Calculated properties

Formula	Symmetry	Case	experiment	Theory	Remark	Result
Mn5Fe2S8	No. 111	-	-	r2SCAN	-	largest atomic moment 4.16 μB; magnetisation 0.55 T; lead of parallel spins over the best other order -309.8 meV per magnetic atom
BaSnGe3O9	No. 188	-	-	r2SCAN	-	density 4.79 g/cm³; energy above competing phases 7 meV/atom; cohesive energy 5.13 eV/atom
Ti2CuAl	No. 139	-	-	r2SCAN	-	resistivity times mean free path, ρλ (in the basal plane) 6.439 10⁻¹⁶ Ω m²; resistivity times mean free path, ρλ (along c) 10.05 10⁻¹⁶ Ω m²
Ag2SeCl6	No. 148	-	-	HSE06	-	theoretical band gap 3.19 eV
CuZr3Te6	P31m	no spin	-	r2SCAN	-	density 6.36 g/cm³; cohesive energy 4.37 eV/atom; states at Fermi level 0.317 per eV per atom
GeSSe	No. 156	sheet, 4 layers	-	PBEsol+D3(BJ)	-	cleavage energy 0.59 J/m²
c-Zr3N4	I-43d	-	Zr3N4 (Pnma): Young's modulus 171.5 GPa (film, mean of five paired hardness and modulus readings)	r2SCAN	-	shear modulus 110 GPa; Young's modulus 277 GPa
LiNi2Ga3	No. 164	-	-	PBEsol, at 300 K with vibrations	-	volume at 300 K with vibrations by PBEsol 12.39 Å³ per atom
TiNbSi	P3m1	-	-	PBEsol	-	energy of formation -0.12 eV per atom
KLiS	No. 129	-	-	HSE06	-	theoretical band gap 4.15 eV
Li2RhGa	No. 216	-	-	PBEsol	-	elastic constant C44 65.18 GPa; Poisson's ratio (Hill average) 0.314; longitudinal speed of sound in a polycrystal 4.910 km/s; transverse speed of sound in a polycrystal 2.559 km/s; elastic Debye temperature 363.2 K
Mo2MnCo2Ga	No. 166	-	-	r2SCAN	-	largest atomic moment 2.72 μB; magnetisation 0.72 T; size of the spin polarisation at Fermi level 42 %; lead of parallel spins over the best other order -18 meV per magnetic atom
Bi	I4/mcm	-	Bi (R-3m): density 9.78 g/cm³, cohesive energy 2.18 eV per atom (0 K)	r²SCAN+rVV10	-	density 10.81 g/cm³; energy above competing phases 106 meV/atom; cohesive energy 2.44 eV/atom; states at Fermi level 0.46 per eV per atom
Cs2HfS3	No. 12	-	-	r²SCANh	-	net moment 0.00 μB per atom
Gd(NH2)3	No. 182	-	-	r²SCAN+rVV10	-	density 3.67 g/cm³; energy above competing phases 6 meV/atom; cohesive energy 3.93 eV/atom
TlHgF3	No. 160	-	-	r2SCAN	-	volume 18.5 Å³ per atom
FeCrNb2O8	No. 3	-	-	r²SCAN+U	-	theoretical band gap 1.89 eV
TmLuPdPt	No. 216	-	-	PBE	-	volume 20.4 Å³ per atom
NaNdTiO4	P4/nmm	-	-	r2SCAN	-	static permittivity 22.9
rock-salt MgS	-	+1% uniaxial strain along [001]	-	HSE06@PBE	-	theoretical band gap 3.83 eV
LiSrCo4Si4	P4/mmm	-	-	r2SCAN	-	volume 15.1 Å³ per atom
layered LiCoO2	R-3m	-	-	GW (G₀W₀@PBEsol)	-	theoretical smallest direct gap 1.863 eV
NbRuSi	No. 216	-	-	PBEsol	-	energy of formation -0.33 eV per atom
Na2ZnGe5	No. 122	-	-	r2SCAN	-	energy of formation -0.14 eV per atom
PbBeF4	No. 88	-	-	DD-r²SCANH with spin-orbit coupling	-	excess of the least direct gap over the band gap by DD-r2SCANH 0.08 eV
VCrH	Cm	(010) surface, 4.3 Å film	-	PBE	doubtful	surface energy 2.77 J/m²
Rb2HfF6	No. 164	-	-	r2SCAN	-	energy of formation -3.72 eV per atom
AcS	No. 187	-	-	r²SCAN+rVV10	-	density 7.36 g/cm³; energy above competing phases 187 meV/atom; cohesive energy 5.60 eV/atom; states at Fermi level 0.24 per eV per atom
Zr2CBr2	No. 166	-	-	rev-vdW-DF2	-	barrier to sliding 1.19 meV/Å²; barrier to sliding, at the harder gap if there are two 1.19 meV/Å²
Rb2AgIrCl6	No. 225	-	-	HSE06	-	theoretical band gap 2.20 eV
P2S2Br4	No. 1	-	-	r²SCAN+D4	-	density 2.89 g/cm³; energy above competing phases 13 meV/atom
BaCuF4	No. 36	-	-	HSE06	-	theoretical least direct gap 4.51 eV